First-principles data

C1 Sn7 [#38] was studied in HISS, where its computed band-gap energy equals 0.0 eV.
A statistically disordered mixed crystal of Mg0.9Zn0.1WO4 [#13] was studied in HSE06, where its computed band-gap energy equals 4.8 eV.
Within HSE06, Ag2 Al1 Te3 [#9] is found to have a computed band-gap energy of 0.0 eV.
Within optB86b-vdW, K1 Li1 O2 Zn1 [#12] is found to have a computed band-gap energy of 2.4 eV.
Within HSE06, Fe1 Ir2 [#12] is found to have a computed band-gap energy of 0.0 eV.
Within HSE06, B4 Cs1 H16 Y1 [#88] is found to have a computed band-gap energy of 7.4 eV.
Within HSE06+D3(BJ), In6Ga2Te3Se3S2 [Cm] is found to have a computed band-gap energy of 0.9 eV.
Within QSGW, rutile germanium(IV) oxide (uniaxially strained by -1% along [001]) is found to have a computed band-gap energy of 5.4 eV. In the lab, unstrained GeO2 (rutile, P42/mnm) shows a band gap of 4.68 eV (10 K, optical absorption).
C1 F2 Y2 [#166] was studied in r2SCAN, where its computed band-gap energy equals 0.9 eV.
Within PBEsol+SOC, ζ-MnZn13 is found to have a computed band-gap energy of 0.0 eV.
zircon-type yttrium chromate(V) was studied in HSEsol, where its computed band-gap energy equals 2.2 eV.
Within HSE06, Al3 Ba2 Ga3 O12 Sr2 Te1 [#195] is found to have a computed band-gap energy of 3.4 eV.
Within DD-r2SCANH, Al1 K1 Se1 Te1 [#24] (uniaxially strained by +2.4% along [010]) is found to have a computed band-gap energy of 4.0 eV.
Within RS-DDH, AgSnGaF6 [P3] (+1.5% biaxial strain in the (0001) plane) is found to have a computed band-gap energy of 6.4 eV.
Within HSE06, Li3 Ni2 Sb5 Sc2 Zn3 [#44] is found to have a computed band-gap energy of 0.3 eV.
Within HSE06, LiFeAs2O7 [C2] is found to have a computed band-gap energy of 4.3 eV.